Simulation summary

Calculations on YSc₂Mg (Immm, orthorhombic) with DFT (r2SCAN) yield a principal EFG component Vzz at the Y site of -3.64 ×10²¹ V/m², an asymmetry parameter η of the Y EFG tensor of 0.72, a principal EFG component Vzz at the Sc site of 1.23 ×10²¹ V/m², an asymmetry parameter η of the Sc EFG tensor of 0.70, a magnitude of the Sc quadrupole coupling constant of 6.54 MHz and a Sc NQR frequency ν_NQR (highest line) of 1.33 MHz.

With r²SCAN+rVV10 with HSE06 band edges, we obtain for a cubic sodium(111) contact on hexagonal molybdenum diselenide (0001) (remark: this method failed a lab check: a barrier's change between two metals on one substrate) an Ec − EF at the interface of 0.377 eV and an EF − Ev at the interface of 1.02 eV.

Calculations on In₃SbS₆ (P2₁/m, monoclinic) with hybrid DFT (HSE06) yield an electronic dielectric constant of 7.96, a refractive index n of 2.82, a Δn of 0.462, an electronic zero-frequency reflectivity R(0) of 0.227 and an αel of 38.3 Å³ per formula unit.

Calculations on MgRuSi (Fmmm, orthorhombic) with DFT (r2SCAN) yield an imaginary dielectric function ε2 (interband only) at 0.5 eV of 51, an imaginary dielectric function ε2 (interband only) at 0.75 eV of 43, an imaginary dielectric function ε2 (interband only) at 1 eV of 13, an imaginary dielectric function ε2 (interband only) at 1.25 eV of 7.1, an imaginary dielectric function ε2 (interband only) at 1.5 eV of 7.5 and an imaginary dielectric function ε2 (interband only) at 2 eV of 8.1.

With r²SCAN+rVV10, we obtain for CsRbPdBr₄ (Pmmm, orthorhombic) an electron band mass of 1.00 m_0.

With DFT (r2SCAN), we obtain for Ba4Mg3Au (P4/mmm) a plasma frequency ωp of 3.74 eV, a square root of the mean-square Fermi velocity of 4.71 ×10⁵ m/s, an electrical resistivity times electron MFP of 17.5 ×10⁻¹⁶ Ω m², a minimum plasma frequency of 3.55 eV, a plasma frequency along the direction where it is highest of 3.83 eV and a best-axis ρλ of 16.4 ×10⁻¹⁶ Ω m².

Calculations on CsOs2O6 (Fd-3m) with revTPSS yield an a-axis length of 10.205 Å. Measurements on it find a = 10.148 Å (beta-pyrochlore, cubic, 300 K, powder XRD).

With hybrid DFT (HSE06), we obtain for the ScCrS₃ (0001) surface (R3̄, rhombohedral) (top layer Sc, then 3 S, from the bulk band edges) a valence band maximum below the vacuum level of 7.77 eV.

Calculations on Fm-3m Au(100) on P42/ncm AuBr(001) with r²SCAN+rVV10 with HSE06 band edges (remark: this method failed a lab check: a barrier's change between two metals on one substrate) yield an Ec − EF at the interface of 1.36 eV and an EF − Ev at the interface of 1.14 eV.

With DFT (r2SCAN), we obtain for V4Mn5Al (P4/mmm) a mean V Bader volume of 11.9 Å^3, a mean Mn Bader volume of 15.2 Å^3 and a mean Al Bader volume of 12.3 Å^3.

Calculations on Fr₂RuO₂F₄ (C2/m, monoclinic) with hybrid DFT (HSE06) yield a calculated minimum direct band gap of 3.08 eV, a calculated E_gap with SO coupling of 3.02 eV and a calculated Eg^dir (with SOC) of 3.06 eV.

Calculations on NiPS (P213) with DFT (r2SCAN) (remark: metallic, and in good metals electrons carry most of the heat) yield a bulk-to-shear modulus ratio of 1.72, a longitudinal sound velocity of 6.69 km s⁻¹, a transverse sound velocity of 3.83 km s⁻¹, an average sound velocity of 4.25 km s⁻¹, a ΘD of 523 K and a minimum lattice thermal conductivity κ_min of 1.4 W/m-K.

With DFT (r2SCAN), we obtain for Hf₄PdN₂ (Cmcm, orthorhombic) a R at λ = 450 nm of 42 %, a R at λ = 550 nm of 48 %, a R at λ = 633 nm of 50 % and a R at λ = 650 nm of 51 %.

Calculations on TlGeAsO₆ (P312, trigonal) with r²SCAN shifted to the HSE06 gap yield a calculated blueshift of the absorption onset from the bandgap of 0.42 eV, a threshold energy for direct absorption of 10 per micrometer of 4.39 eV, an absorption coefficient at 589 nm from direct transitions of 0.00 per μm and a limiting efficiency of a 0.5-micrometre-thick solar cell based on the direct absorption spectrum of 6.3 %.

With DFT (r2SCAN), we obtain for NbV2In (P4/mmm) a relative change in magnetic moment per unit volumetric strain, (dM/M)/(dV/V) of 1.66 and a bulk modulus (K) of 113 GPa.

Calculations on CeTcSi (Pnma, orthorhombic) with DFT (r2SCAN) yield a 3p orbital population per Si atom (occupied states) of 2.6 and an EF-referenced center of mass of the occupied Si 3p partial DOS of -3.11 eV.